{"compound": "InRu3Sc2", "space_group": "Cmmm", "method": "WC", "density of states within about 0.2 eV of the Fermi level [states/eV per atom]": 1.010}
{"compound": "HgTe", "space_group": "F-43m", "system": "no spin", "measured": "HgTe (F-43m): band gap 0.0 eV (300 K)", "method": "r2SCAN+rVV10", "computed band gap [eV]": 0.00}
{"compound": "Li4KCsSb2", "space_group": "Pmm2", "method": "r2SCAN+rVV10", "hole mass (along a) [m_e]": 0.20, "hole mass (along b) [m_e]": 0.75, "hole mass (along c) [m_e]": 17}
{"compound": "AlCu2Ag (110)", "space_group": "P4mm", "system": "6.5 Å thick layer", "method": "r2SCAN+D3(BJ)+SOC", "remark": "doubtful: it includes the strain energy of another functional's geometry", "surface energy [J/m2]": 1.63}
{"compound": "Ba5Dy8Zn4O21", "space_group": "I4/m", "method": "DFT (r2SCAN)", "remark": "4f levels left out", "gap slope with pressure [meV/GPa]": 0.8, "computed gap slope with log volume [eV]": -0.10, "computed least direct gap slope with log volume [eV]": -0.24, "hydrostatic bulk modulus [GPa]": 134}
{"compound": "PtNiCa2O6", "space_group": "P21/c", "method": "r2SCAN+U", "remark": "may be too low, without LO-TO splitting", "highest phonon frequency [cm-1]": 611}
{"compound": "In3PAs2", "space_group": "I-4m2", "measured": "In3PAs2 (alloy, F-43m): band gap 0.7 eV (0 K, transmission edge and photoluminescence)", "method": "PBE0", "computed smallest direct gap [eV]": 1.229}
{"compound": "CuTi4C2", "space_group": "Cmcm", "method": "DFT (r2SCAN)", "interband ε2 (0.5 eV)": 56, "interband ε2 (0.75 eV)": 37, "interband ε2 (1 eV)": 36, "interband ε2 (1.25 eV)": 25, "interband ε2 (1.5 eV)": 18, "interband ε2 (2 eV)": 13}
{"compound": "a-HfSiO4", "system": "zirconium at the hafnium position, ⟨…⟩ over sites", "method": "hybrid DFT (HSE06)", "remark": "this method failed its lab check; a learned potential made the glass", "transition level above valence band (+1/0) [eV]": 0.64, "transition level below conduction band (+1/0) [eV]": 5.30, "transition level above valence band (0/-1) [eV]": 5.51, "transition level below conduction band (0/-1) [eV]": 0.43}
{"compound": "AuPbLiS2", "space_group": "P2/c", "method": "r2SCAN shifted to the HSE06 gap", "refractive index at long wavelengths": 2.81, "electronic permittivity": 7.89, "refractive index at 589 nm": 3.14, "birefringence at long wavelengths": 0.210, "birefringence at 589 nm": 0.258, "onset of direct absorption at 1 per μm [eV]": 2.53}
{"compound": "Ba3MoN4", "space_group": "Pbca", "method": "DFT (r2SCAN)", "mean electron effective mass [m_e]": 1.00}
{"compound": "Hf2TiZn3", "space_group": "P4/mmm", "method": "DFT (r2SCAN)", "shear modulus [GPa]": 55.6, "Young's modulus [GPa]": 145, "Poisson ratio": 0.31, "density [g/cm³]": 9.89, "hydrostatic bulk modulus [GPa]": 125, "universal anisotropy index": 2.3}
{"compound": "IrCa2", "space_group": "I4/mcm", "method": "DFT (r2SCAN)", "resistivity times mean free path along worst axis [×10⁻¹⁶ Ω m²]": 21.4}
{"compound": "ZnCuMg6Ba2", "space_group": "Fm-3m", "method": "DFT (r2SCAN)", "electrons per atom (filled shells, Ba 5p)": 6.0, "band centre from the Fermi level (filled shells, Ba 5p) [eV]": -14.24, "electrons per atom (filled shells, Cu 3d)": 9.9, "band centre from the Fermi level (filled shells, Cu 3d) [eV]": -3.57, "electrons per atom (filled shells, Zn 3d)": 10, "band centre from the Fermi level (filled shells, Zn 3d) [eV]": -7.65}
{"compound": "Al5Nb3O12", "space_group": "Cmcm", "method": "r2SCAN+rVV10", "shear modulus [GPa]": 131, "Young's modulus [GPa]": 316}
{"compound": "Ba2Sc2Au2TeSe5", "space_group": "Pm", "method": "DFT-PBEsol", "computed band gap [eV]": 0.29}